| Compound | Space group | System | Functional | Remark | Result | lab value |
|---|---|---|---|---|---|---|
| CaNb2O4 | Pbcm | neutral Ca vacancy, Ca-rich | r²SCAN | - | defect formation enthalpy ΔHf 4.16 eV | - |
| Ag2SiTe3 | Cmc21 | - | r2SCAN+rVV10 shifted to the HSE06 gap | - | calculated absorption threshold measured from the band-gap energy 0.10 eV; photon energy at which the direct absorption coefficient reaches 10 μm⁻¹ 1.83 eV; α_dir(589 nm) 20 per μm; theoretical maximum power conversion efficiency of a 0.5 μm thick solar cell from direct absorption 30.4 % | - |
| HfTi2O | Cmmm | - | r²SCAN | - | maximum phonon energy 69 meV | - |
| Li2HfCl6 | P-31c | - | r2SCAN+rVV10 | - | formation energy from the elements -2.18 eV atom⁻¹ | - |
| 1T-PtS2 | - | N atom occupying a S lattice site, growth conditions giving the lowest defect formation energy | r2SCAN+rVV10 with HSE06 band edges | - | formation energy for EF in the middle of the band gap 3.75 eV | - |
| CsCaYBr6 | P-31c | - | r2SCAN+rVV10 | - | rate of change of the band gap with pressure 40.0 meV/GPa; calculated ∂Eg/∂(ln V) -0.29 eV; bulk modulus B 7.3 GPa | - |
| NP-LaPdSn | - | - | r2SCAN, from the optical spectrum | - | plasma frequency of the conduction electrons 2.81 eV | - |
| Pnnm PtGe2 (010)/R-3m AgInO2 (01-12) interface | - | - | r2SCAN+rVV10 | this method failed a lab check: work of separation | work per unit area to separate the interface into two free surfaces 1.25 J/m² | - |
| Ti15CrC16 | Im-3m | double counting: fixed, bands: pbesol, kelvin: 600 | PBEsol+DMFT at 600 K with a fixed double counting | - | spectral weight on magnetic ions normalised to the total at the poorer edge of the DMFT energy gap, assigned 0 if there is no gap or a broad band sets it 0.00 % | - |
| DyMnB4 | Pbam | - | r²SCAN | - | ωp 1.69 eV; RMS Fermi velocity 2.05 ×10⁵ m/s; λ × ρ0 38.6 ×10⁻¹⁶ Ω m²; minimum plasma energy ħω_p 1.36 eV; plasma frequency along the direction where it is highest 1.92 eV; product of resistivity and electron mean free path along the most favourable axis 31.0 ×10⁻¹⁶ Ω m² | - |
| CaSnO3 | R-3 | +2.25% shear strain between [0001] and [1-100] | HSE06 | - | calculated VBM–CBM gap 4.81 eV | unstrained CaSnO3 (R-3): band gap = 4.4 eV (powder, optical absorption) |
| H-LaBO3 | - | Ge atom occupying a B lattice site | HSE06 | - | charge-state transition level (−/+) referenced to the VBM 2.87 eV; charge-state transition level (−/+) under the CBM 3.38 eV | - |
| ordered AlSe0.5S0.5 | P2/m | - | r²SCAN | - | mh* (harmonic average over directions) 1.021 m_0; Hill-averaged shear modulus GH 18.25 GPa; E_Hill 47.19 GPa; Hill-averaged Poisson ratio 0.293; longitudinal wave velocity of the polycrystalline aggregate 4.761 km s⁻¹ | - |
| ZnMoTeO6 | P21212 | Ho atom occupying a Te lattice site | r2SCAN+rVV10 with HSE06 band edges | - | number of unpaired spins in the +1 charge state (4f electrons not counted) 0.00; number of unpaired spins in the 0 charge state (4f electrons not counted) 1; number of unpaired spins in the -1 charge state (4f electrons not counted) 0.00 | - |
| delafossite ScCuO2 | R-3m | (0001)-plane biaxial strain: +3% | GW (G0W0 from r2SCAN) | - | calculated VBM–CBM gap 3.39 eV | unstrained ScCuO2 (3-layer polytype, R-3m): optical gap = 3.88 eV (powder, UV-vis absorption spectra) |
| Sr3CaPu2N6 | C2/m | - | r²SCAN | - | formation energy from the elements -1.20 eV atom⁻¹ | - |